DFT results

a tetragonal HfO2(100)/trigonal La2O3(0001) stack was studied in r²SCAN+rVV10, where its work of interfacial separation equals 2.02 J/m2, its smallest cross-interface atomic separation equals 2.09 angstrom and its interfacial dipole energy equals 0.393 eV.
Within r²SCAN+rVV10, CuI2O2Sr2 [I4/mmm] is found to have a ΔE_hull of 0.0 meV per atom, a cohesive energy per atom of 4.38 eV/atom, a theoretical density of 5.44 g/cm3 and a formation energy with SOC of -1.999 eV/atom.
N-type carriers in Ca3O7Sn2 [Cmcm] was studied in HSE06 with spin–orbit coupling, where its maximum power factor per unit relaxation time (PF/τ) at 300 K equals 2.7 ×10¹⁰ W/(m K² s), its maximum power factor per unit relaxation time (PF/τ) at 600 K equals 7.4 ×10¹⁰ W/(m K² s) and its maximum power factor per unit relaxation time (PF/τ) at 900 K equals 13 ×10¹⁰ W/(m K² s).
A Li_i center in shcherbinaite (O5V2) (at the chemical potential limit most favorable to the defect) was studied in r²SCAN+rVV10 with HSE06 band edges (remark: further charges may be stable), where its formation energy in the +1 charge state with the Fermi level at the valence band maximum equals -2.23 eV and its formation energy in the 0 charge state with the Fermi level at the valence band maximum equals 0.62 eV.
The (10-11) surface of Sc2SeTe [R3m] (outermost layer Se, subsurface Sc) was studied in DFT (r2SCAN), where its work function equals 4.06 eV.
GaSe [P-6m2] (temp. 600 K) was studied in r²SCAN+rVV10, where its phonon frequency at 50% of cumulative κ_lat (grain size 100 nm) equals 63 1/cm and its phonon frequency at 90% of cumulative κ_lat (grain size 100 nm) equals 107 1/cm.
Cd4Hg2Se2TeS3 [C2] was studied in Stillinger-Weber (force field), where its minimum optical phonon frequency ω_min at the Γ point (imaginary modes negative) equals 68.11 1/cm.
Within DFT (r2SCAN), NiPd5 [P4/mmm] is found to have a magnetization of 0.37 T and a spin polarization at EF of -67 %.
Ba2S2Se2Ti [I4/mmm] was studied in r²SCAN+rVV10, where its Vzz at the Ba nucleus equals 0.22 ×10²¹ V/m², its EFG asymmetry (Ba) equals 0.00, its abs(CQ) for Ba equals 1.28 MHz, its highest-frequency Ba NQR line equals 0.642 MHz, its Vzz at the Ti nucleus equals 0.63 ×10²¹ V/m² and its EFG asymmetry (Ti) equals 0.00.
Holes in Mg2ZnP2 [P3m1] was studied in HSE06 with spin–orbit coupling, where its S at carrier concentration 1e+18 cm⁻³ and T = 300 K equals 444 μV/K, its S at carrier concentration 1e+19 cm⁻³ and T = 300 K equals 252 μV/K, its S at carrier concentration 1e+20 cm⁻³ and T = 300 K equals 101 μV/K and its S at carrier concentration 1e+21 cm⁻³ and T = 300 K equals 52 μV/K.
Within r²SCAN with HSE06 band edges, N vacancy in Mg2GeSiN4 [Pmn21] (site 2a at 0 0.64 0.65) (remark: further charges may be stable) is found to have a ZPL energy for hole capture by the 0 charge state of 2.87 eV, an E_rel (h⁺ capture at q = 0) of 0.78 eV, an average phonon energy for hole capture in charge state 0 of 64 meV, a lower bound on the Huang–Rhys factor S for hole capture in charge state 0 of 12.1, a classical hole capture barrier (q = 0) of 1.41 eV and an emission peak energy for radiative hole capture in charge state 0 of 2.09 eV.
N4TiVZr [Cmc2_1] was studied in hybrid DFT (HSE06), where its calculated VBM–CBM gap equals 0.00 eV.
CH8BN [Pnma] was studied in r²SCAN+rVV10, where its splitting of the top two valence bands equals 0.00 eV.
Within r²SCAN+rVV10, the (01-1) surface of KNaO7S2 [P-1] is found to have an E_surf of 0.32 J/m2.
Cu2AgAu2Al2 [C2/m] was studied in DFT (r2SCAN), where its L* equals 84, its colour parameter a* equals 3, its CIELAB yellow-blue coordinate b* equals 5 and its C*ab equals 5.
ClCrO4Sr2 [Pbcm] was studied in hybrid DFT (HSE06), where its calculated VBM–CBM gap equals 2.38 eV.
Rb2YBiTe4 [P2/m] was studied in r²SCAN+rVV10, where its splitting of the top two valence bands equals 0.00 eV.
Within r²SCAN with HSE06 band edges, a V_Ba center in BaNb2O6 [Pbam] is found to have a N_unpaired (q = +2) of 0.00, a N_unpaired (q = +1) of 1, a N_unpaired (q = 0) of 0.00 and a N_unpaired (q = -2) of 0.00.
cubic Mg2Si (under uniaxial strain of +2.4% in the [111] direction, other dimensions fixed) was studied in DFT (r2SCAN) (remark: without LO-TO splitting), where its highest phonon wavenumber at q = 0 (without LO–TO splitting) equals 283 1/cm. In the lab, unstrained Mg2Si (Fm-3m) shows a highest zone-centre phonon of 266.9 cm⁻¹ (300 K, infrared-active TO mode).
Within r²SCAN with HSE06 band edges, a Li_Zn center in inverse spinel O4SnZn2 [Imma] (4c site (0.25, 0.25, 0.25), most favorable growth conditions for this defect) (remark: further charges may be stable) is found to have an E_form (EF at midgap) of 0.90 eV.
Within r²SCAN+rVV10, an orthorhombic PbZrO3(001)/cubic AlSb(100) stack is found to have a work of interfacial separation of 1.54 J/m2, a smallest cross-interface atomic separation of 1.77 angstrom and an interfacial dipole energy of -2.20 eV.
Au6CaGa [P4/mmm] was studied in DFT (r2SCAN), where its ε′(633 nm) equals -14 and its imaginary permittivity ε″ at 633 nm equals 13.
Within DFT (r2SCAN), PS5TlV [C2/m] is found to have an on-site magnetic moment m_V of 1.05 μ_B.
Within r²SCAN+rVV10 shifted to the HSE06 gap, Br6GaInRb2 [Fm-3m] is found to have a direct absorption coefficient at 589 nm of 61 per μm and a theoretical maximum power conversion efficiency of a 0.5 μm thick solar cell from direct absorption of 11.3 %.
Within HSE06 with spin–orbit coupling, B2NiTa [Pnma] is found to have an intrinsic σ/τ along the a axis at 300 K of 360 ×10¹⁸ per Ω m s, an intrinsic σ/τ along the a axis at 600 K of 370 ×10¹⁸ per Ω m s, an intrinsic σ/τ along the a axis at 900 K of 370 ×10¹⁸ per Ω m s, an intrinsic electrical conductivity in the b direction divided by the relaxation time at 300 K of 210 ×10¹⁸ per Ω m s, an intrinsic electrical conductivity in the b direction divided by the relaxation time at 600 K of 210 ×10¹⁸ per Ω m s and an intrinsic electrical conductivity in the b direction divided by the relaxation time at 900 K of 220 ×10¹⁸ per Ω m s.
Cl2Cs2I4Te [C2/m] was studied in DFT (r2SCAN), where its formation energy with respect to competing phases equals 13 meV per atom.
Within r²SCAN+rVV10, Sr2MgBiSb [Cmc21] (at 300 K) is found to have an a-axis κph within one 100 nm crystallite of 1.5 W/(m·K), a single-grain lattice thermal conductivity κl (b axis, 100 nm grain) of 0.80 W/(m·K) and a lattice contribution to the thermal conductivity along c within one grain of size 100 nm of 1.1 W/(m·K).
Within DFT (r2SCAN), Mn2Pd9Sb [P4/mmm] is found to have an abs(CQ) for Sb of 10.5 MHz and a highest-frequency Sb NQR line of 3.16 MHz.
A V_O center in GeO5Sr3 [P4/ncc] (4c site (0.25, 0.25, 0.21), most favorable growth conditions for this defect) was studied in r²SCAN with HSE06 band edges (remark: further charges may be stable), where its formation energy in the +2 charge state with the Fermi level at the valence band maximum equals -4.28 eV, its formation energy in the +1 charge state with the Fermi level at the valence band maximum equals -1.37 eV and its formation energy in the 0 charge state with the Fermi level at the valence band maximum equals 2.72 eV.
NH4NaLi2(SO4)2 [C2] was studied in DFT (r2SCAN), where its ΔE_hull equals 0.0 meV per atom, its cohesive energy per atom equals 4.16 eV/atom and its theoretical density equals 2.18 g/cm3.
CaPt5Si2 [Immm] was studied in DFT (r2SCAN), where its average QTAIM charge of Ca equals 1.47 e, its average QTAIM charge of Pt equals -0.87 e and its average QTAIM charge of Si equals 1.45 e.
O12Pr3Sb5 [I-43m] was studied in r²SCAN shifted to the HSE06 gap (remark: 4f levels left out), where its long-wavelength refractive index equals 2.09, its ion-clamped dielectric constant equals 4.38, its index of refraction at 589 nm equals 2.17, its reciprocal dispersive power equals 21, its direct absorption onset at α = 1 μm⁻¹ equals 4.28 eV and its calculated optical absorption onset relative to Eg equals 0.00 eV.